Calculations on Zn5CdTe6 (space group P31m, #157) with DFT-PBEsol yield a cell volume per atom of 28.9 Å3/atom. Calculations on TiFe2Co2Au (space group Imm2, #44) with r²SCAN+rVV10 (remark: doubtful) yield a cell volume per atom of 12.9 Å3/atom. Calculations on PbW2O6 (space group Fm-3m, #225) with DFT-r2SCAN yield a cell volume per atom of 13.2 Å3/atom. Calculations on LaSi2 (space group P6/mmm) with DFT-r2SCAN yield a cell volume per atom of 21.7 Å3/atom. Calculations on Sb2Te2Se (space group Immm, #71) with DFT-r2SCAN yield a cell volume per atom of 31.7 Å3/atom. Experimentally, Sb2Te2Se (R-3m) has a volume of 30.32 Å³/atom (302 K, diffraction). Calculations on Nb4P3N (space group P63/mmc, #194) with r²SCAN+rVV10 yield a cell volume per atom of 14.5 Å3/atom. Calculations on CdGeBi2 (space group I-42d, #122) with r²SCAN+rVV10 yield a cell volume per atom of 34.2 Å3/atom. With DFT-r2SCAN, we obtain for LaCoSn6 (space group P4/mmm, #123) a cell volume per atom of 26.3 Å3/atom. With DFT-r2SCAN, we obtain for Y3MgC (space group Pm-3m) a cell volume per atom of 24.9 Å3/atom. Calculations on rutile chromium(IV) oxide with DFT-r2SCAN (remark: not the ground state) yield a cell volume per atom of 9.5 Å3/atom. As measured, CrO2 (P42/mnm) has a volume of 9.50 Å³/atom (diffraction). Calculations on Y3RhPd (space group P-1, #2) with DFT-r2SCAN yield a cell volume per atom of 24.1 Å3/atom. With DFT-r2SCAN, we obtain for Y4GeCSb (space group Cmcm, #63) a cell volume per atom of 24.8 Å3/atom. Calculations on Ti2FeCo3 (space group R-3m, #166) with DFT-r2SCAN yield a cell volume per atom of 12.7 Å3/atom. With DFT-PBEsol, we obtain for Co3Ni5 (space group Pmm2) a cell volume per atom of 10.4 Å3/atom. With BEEF-vdW, we obtain for rutile vanadium(IV) oxide a cell volume per atom of 10.1 Å3/atom. In experiments on it, the volume is 9.77 Å³/atom (diffraction). With DFT-r2SCAN, we obtain for LaYNb (space group P4/nmm, #129) a cell volume per atom of 29.1 Å3/atom. Calculations on Cu72AgSi23 (space group P-6m2, #187) with DFT-PBEsol yield a cell volume per atom of 11.6 Å3/atom. With DFT-r2SCAN, we obtain for La2Pd2O3N (space group Fmmm, #69) a cell volume per atom of 14.3 Å3/atom. With DFT (LDA), we obtain for NbMo (space group Pm-3m, #221) a cell volume per atom of 16.0 Å3/atom. With DFT-HSE06, we obtain for AgCuPbSiTe4 (space group I-4, #82) a cell volume per atom of 31.9 Å3/atom. Calculations on β-manganese(II) pyrovanadate with PBEsol+U yield a cell volume per atom of 12.6 Å3/atom. Experiment gives it a volume of 12.85 Å³/atom (diffraction). Calculations on trizinc diantimonide (space group C2/m, #12) with DFT-PBEsol yield a cell volume per atom of 24.4 Å3/atom. With DFT-r2SCAN, we obtain for NiRh2Zn (space group P4/mmm, #123) a cell volume per atom of 12.8 Å3/atom. Calculations on CaZnP (space group C2/m) (+3% uniaxial strain along [010]) with DFT-PBEsol yield a cell volume per atom of 20.7 Å3/atom.